Simulation summary

crystal, space group, case, lab value, functional, remark, result
Ba4RhPd, P21/c, -, -, DFT (r2SCAN), -, mass density 4.89 g/cm³
GaAlPd5Ag, "I4mm, tetragonal", -, -, DFT (r2SCAN), -, mass density 10.29 g/cm³; avg. NN distance rNN 2.636 angstrom; a 4.144 angstrom; unit-cell edge length c 13.85 angstrom; average of the 12 shortest interatomic distances from the Ag site 2.868 angstrom
GaNi3Ce4, "Pmm2, orthorhombic", -, -, DFT (r2SCAN), -, mass density 7.57 g/cm³; decomposition energy (negative if stable) 128 meV/atom; cohesive energy 4.40 eV/atom; electronic DOS g(EF) 1.66 per eV per atom
AuTa5, "Cmmm, orthorhombic", -, -, DFT (r2SCAN), -, mass density 17.20 g/cm³; avg. NN distance rNN 2.807 angstrom; a 4.633 angstrom; cell length b 13.48 angstrom; unit-cell edge length c 3.407 angstrom; average nearest-neighbor distance around Ta (CN = 8) 2.844 angstrom
Co3P, "I-4, tetragonal", -, -, DFT (r2SCAN), -, mass density 8.11 g/cm³; decomposition energy (negative if stable) 84 meV/atom; cohesive energy 4.65 eV/atom; electronic DOS g(EF) 0.56 per eV per atom
Al2Cd2S2Se3, "P-3m1, trigonal", -, -, HSE06+D3, -, mass density 4.585 g/cm³; avg. NN distance rNN 2.409 angstrom; a 3.889 angstrom; unit-cell edge length c 16.03 angstrom; average of the 6 shortest interatomic distances from the Cd site 2.729 angstrom
zircon-type ScPO4, "I41/amd, tetragonal", -, "density 3.7 g/cm³ (tetragonal), a = 6.573, c = 5.792 Å (powder X-ray diffraction)", DFT (r2SCAN), -, mass density 3.686 g/cm³; avg. NN distance rNN 1.639 angstrom; a 6.592 angstrom; unit-cell edge length c 5.802 angstrom; average nearest-neighbor distance around P (CN = 4) 1.535 angstrom
TeS7, P21/c, -, -, r2SCAN+rVV10, -, mass density 2.60 g/cm³; decomposition energy (negative if stable) 37 meV/atom; cohesive energy 2.97 eV/atom
CsCoO2, C2/c, -, -, r2SCAN+U, -, mass density 4.87 g/cm³; decomposition energy (negative if stable) 53 meV/atom
Ti2VTeSe4, P-1, -, -, r2SCAN+rVV10, -, mass density 5.66 g/cm³; decomposition energy (negative if stable) 24 meV/atom; cohesive energy 4.66 eV/atom; electronic DOS g(EF) 0.15 per eV per atom
PdTe4, "C2, monoclinic", -, -, r2SCAN+rVV10, -, mass density 7.49 g/cm³; decomposition energy (negative if stable) 26 meV/atom; cohesive energy 3.08 eV/atom; electronic DOS g(EF) 0.30 per eV per atom
SiBCP, "R3m, rhombohedral", -, -, r2SCAN+rVV10, -, mass density 3.09 g/cm³; cohesive energy 5.87 eV/atom
Cs4TeS5, "P21/m, monoclinic", -, -, DFT (r2SCAN), -, mass density 3.02 g/cm³; decomposition energy (negative if stable) 57 meV/atom; cohesive energy 2.91 eV/atom
Zn2Au4LaCa, "P4/mmm, tetragonal", -, -, DFT (r2SCAN), elastically unstable, mass density 10.9 g/cm³
IrY2Ge2, "P4/mbm, tetragonal", -, -, DFT (r2SCAN), elastically unstable, mass density 8.67 g/cm³
amorphous Si63Mg24La13 oxynitride with 38% N, -, -, -, a learned potential, -, ρ 3.405 g/cm³; atomic number density ρ0 78.586 atoms/nm³; average cation CN 4.611
Ga2CoLa3, "P4/mmm, tetragonal", -, -, DFT (r2SCAN), -, mass density 6.62 g/cm³; decomposition energy (negative if stable) 98 meV/atom; cohesive energy 4.09 eV/atom; electronic DOS g(EF) 0.53 per eV per atom
Li3Y3Pd2PtSi3, Cm, Cm order, -, DFT-PBEsol, -, mass density 6.651 g/cm³; avg. NN distance rNN 2.742 angstrom; a 7.810 angstrom; cell length b 13.52 angstrom; unit-cell edge length c 7.818 angstrom; angle between the a and c axes of the conventional cell 109.4 °
TiBa2S4, "Pnma, orthorhombic", -, -, r2SCAN+rVV10, -, mass density 3.92 g/cm³; decomposition energy (negative if stable) -5 meV/atom; cohesive energy 5.24 eV/atom
"amorphous Fe-B-Nb (13 at.% B and 5 at.% Nb, balance Fe)", -, -, -, DFT (r2SCAN), a learned potential made the glass, ρ 7.544 g/cm³; ΔE_form 0.075 eV/atom
ErKSe2, "R-3m, rhombohedral", -, -, r2SCAN+rVV10, -, mass density 5.43 g/cm³; decomposition energy (negative if stable) -200 meV/atom
ZrInMgN3, "R3m, rhombohedral", -, -, DFT (r2SCAN), -, mass density 5.51 g/cm³; decomposition energy (negative if stable) 120 meV/atom; cohesive energy 5.01 eV/atom
GaAlN2, P3m1, -, -, DFT (r2SCAN), -, mass density 4.75 g/cm³; decomposition energy (negative if stable) 8 meV/atom; cohesive energy 5.14 eV/atom
BiCdBaCl, "P4/nmm, tetragonal", -, -, DFT-PBEsol, -, mass density 6.865 g/cm³; avg. NN distance rNN 3.046 angstrom; a 4.824 angstrom; unit-cell edge length c 10.27 angstrom; average of the 4 shortest interatomic distances from the Cl site 3.068 angstrom